Formula, Space group, Case, Theory, Remark, Result, experiment
MnCo₃O₈, R-3m, -, r2SCAN+U+rVV10, without LO-TO splitting, highest-frequency Γ mode without LO–TO splitting 637 cm^-1, -
MoAmO₄, C2/c, -, r2SCAN+U, -, elastic stiffness constant C46 1.8 GPa, -
Ga₃Pd₂, P6₃/mmc, -, r2SCAN meta-GGA, -, formation energy per atom -0.45 eV per atom, -
NbNaO₂, P6₃/mmc, -, r2SCAN meta-GGA, -, cell volume per atom 10.9 Å3/atom, volume 11.01 Å³/atom (diffraction)
SnHgCu₂Te₂S₂, Fmm2, -, HSE06 hybrid DFT, -, theoretical minimum direct band gap 0.29 eV; theoretical Eg^SOC 0.21 eV; theoretical smallest same-k valence-to-conduction gap with SOC 0.23 eV, -
LaCsTe₂, R-3m, compare: mixture, LDA against the same mixture relaxed again, -, LDA decomposition energy (compound minus competing-phase mixture) -71 meV/atom, -
SnCaO₃, R-3, -, r2SCAN meta-GGA, -, G 61.5 GPa; Young's modulus E 161 GPa; Poisson's ratio ν 0.31; density 5.14 g/cc; bulk modulus B 134 GPa; elastic anisotropy index Aᵁ 0.41, "SnCaO3 (Pnma): shear modulus 89.3 GPa (powder, ultrasonic interferometry), bulk modulus 167.2 GPa (powder, ultrasonic interferometry); SnCaO3 (perovskite type, Pnma): density 5.572 g/cm³ (X-ray cell volume)"
hexagonal LaBr3, P63/m, on the r2SCAN+rVV10 structure, B3LYP, -, theoretical minimum direct band gap 5.04 eV, band gap 5.9 eV